DFT results

| compound | symmetry | case | method | result | measured |
|---|---|---|---|---|---|
| PtS2 | P63mc | sheet, 1 layer | HSE06+D3(BJ) | computed electronic band gap 2.71 eV | PtS2 (1T layered, P-3m1): band gap 1.03 eV (few layers, film, 3.8 nm, 77 K, STS) |
| LaYAu2 | Amm2 | - | r²SCAN | average volume per atom 25.8 Å3/atom | - |
| Sr6PdAu2 | No. 58 | - | r²SCAN | average QTAIM charge of Sr 1.08 e; average QTAIM charge of Pd -2.23 e; average QTAIM charge of Au -2.14 e | - |
| cubic spinel Ge3N4 | - | uniaxially strained by +3% along [111] | r2SCAN+D3(BJ)-ATM | lowest optical phonon frequency at Γ (imaginary shown as negative) 146.2 cm⁻¹; mean electronic dielectric constant ε∞ 6.473; n_avg (long-wavelength limit, mean over directions) 2.544; birefringence n∥ − n⊥ relative to the optic axis 0.064 | unstrained Ge3N4 (Fd-3m): refractive index 2.4 (Brillouin scattering combined with laser ultrasonics) |